DFT results

formula	space group	system	method	remark	result	expt.
monoclinic AgPuRbSSe₂	P2₁/m	-	hybrid DFT (HSE06)	-	calculated band-gap energy 0.58 eV	-
tetragonal MnSnSr	P4/nmm	for T = 600 K	DFT (r2SCAN)	-	frequency at 50% cumulative lattice thermal conductivity 48 cm-1; frequency at 90% cumulative lattice thermal conductivity 110 cm-1	-
In2Ga2Al3As7	R3m	-	r²SCAN+D3(BJ)	-	average volume per atom 24.0 Å³ per atom	-
monoclinic FHgNaO₄S	C2/c	-	r²SCAN + spin-orbit coupling	-	r2SCAN+SOC band gap 2.43 eV	-
cubic Li₃AlN₂ (lithium aluminum nitride)	Ia3̄	Vac_Li	r²SCAN with HSE06 band edges	further charges may be stable	trap level E_t − E_v (0/-1) 0.92 eV; trap depth E_c − E_t (0/-1) 3.23 eV	-
tetragonal Fr₂H₄Pd	P4₂/mnm	-	r²SCAN+rVV10	-	calculated minimum vertical gap between the valence and conduction bands 3.18 eV; calculated E_g (with SOC) 3.14 eV; calculated minimum vertical band gap in the presence of SOC 3.14 eV	-
C18H18Br2O10	P-1	-	r²SCAN+rVV10	-	average volume per atom 9.8 Å³ per atom	volume 10.44 Å³/atom (120 K, diffraction)
Tb2CuGe4O12	P-1	-	DFT (r2SCAN)	4f levels left out; 4f moments left out	band-gap shift per unit pressure 10.4 meV/GPa; calculated band-gap deformation potential dE_g/d ln V -0.98 eV; calculated dE_g^dir/d ln V -1.12 eV; d ln M/d ln V 0.01; bulk modulus 94.5 GPa	-
trigonal Pt₂S₂Se₄Ti	P3̄m1	Se_S⁰, 36-atom cell, chemical potentials of the pure elements	PET-OMat-S (machine-learned potential)	doubtful: it includes the strain energy of another functional's geometry	formation energy 0.20 eV	-
tetragonal CuOSeY	P4/nmm	(001) surface plane, outermost layer a half layer of Cu, subsurface Se	DFT (r2SCAN)	-	specific surface energy 0.73 J/m2	-
cubic Al₂CrV	Fm3̄m	-	DFT (r2SCAN)	-	largest atomic magnetic moment 3.15 μB; magnetic polarization J 0.10 T; absolute spin polarisation at the Fermi level 50 %; ferromagnetic stabilization energy relative to the lowest competing magnetic order -248 meV per magnetic atom	-
tetragonal ordered CdTe₀.₂S₀.₈	I4̄m2	Te_S, 4f position, fractional coordinates 0, 0.5, 0.64, optimal growth conditions for forming this defect	r²SCAN+rVV10 with HSE06 band edges	-	formation energy (charge 0, Fermi level at VBM) 0.11 eV	-